Laboratory data

## PtSb2 (Pa-3, 12 atoms per cell)
Experimental results
unit cell volume: 265.6 Å³

## Nb3Pt (Pm-3n, Z = 2, diffraction)
Experimental results
unit cell volume: 137.3 Å³

## Ta (cubic, Im-3m, 2 atoms per cell)
Experimental results
unit cell volume: 35.94 Å³

## (UO)2ErS3 (I4/mmm, Z = 2)
Experimental results
unit cell volume: 298.4 Å³

## PdTe2 (hexagonal, P-3m1, Z = 1)
Experimental results
unit cell volume: 72.23 Å³

## SrSi2 (P4132, 12 atoms per cell, diffraction)
Experimental results
unit cell volume: 279.1 Å³

## NaCrSe2 (rhombohedral, R-3m, hexagonal axes, 12 atoms per cell)
Experimental results
unit cell volume: 246.6 Å³

## FeF2 (rutile, P42/mnm, 6 atoms per cell)
Experimental results
unit cell volume: 72.94 Å³

## ThBi2 (C38 (Cu2Sb type), P4/nmm, Z = 2)
Experimental results
unit cell volume: 188.1 Å³

## Ca2Fe2O5 (Pnma, 36 atoms per cell, diffraction)
Experimental results
unit cell volume: 445.8 Å³

## Gd2Zr2O7 (Fd-3m, Z = 8, 295 K, powder XRD)
Experimental results
unit cell volume: 1170 Å³

## PuMo6Se8 (rhombohedral, R-3, Z = 3, hexagonal axes)
Experimental results
unit cell volume: 927 Å³

## Mg2BiPO6 (Pnma, 40 atoms per cell, diffraction)
Experimental results
unit cell volume: 489.9 Å³

## Na2ZrGeO5 (P21/c, Z = 8, diffraction)
Experimental results
unit cell volume: 942.4 Å³

## Co (γ (β), face-centered cubic, Fm-3m, 4 atoms per cell)
Experimental results
unit cell volume: 44.51 Å³

## CeB2Rh3 (P6/mmm, Z = 1, diffraction)
Experimental results
unit cell volume: 80.79 Å³

## Ba3HoRu2O9 (P63/mmc, 30 atoms per cell, diffraction)
Experimental results
unit cell volume: 434.9 Å³

## LaSF (P4/nmm, Z = 2, diffraction)
Experimental results
unit cell volume: 114.5 Å³

## SnSb2Te4 (R-3m, hexagonal axes, Z = 3, powder, synchrotron X-ray diffraction)
Experimental results
unit cell volume: 662.7 Å³

## GaMo4S8 (F-43m, 52 atoms per cell, diffraction)
Experimental results
unit cell volume: 924 Å³

## CrBe12 (I4/mmm, Z = 2, X-ray diffraction)
Experimental results
unit cell volume: 217.2 Å³

## U2N3 (α, Mn2O3 type, Ia-3, 80 atoms per cell, hyperstoichiometric U2N3+x)
Experimental results
unit cell volume: 1220 Å³

## Co2HfGa (Fm-3m, Z = 4)
Experimental results
unit cell volume: 219.5 Å³

## FeTiF6 (LiSbF6 type, R-3, hexagonal axes, 24 atoms per cell)
Experimental results
unit cell volume: 332.1 Å³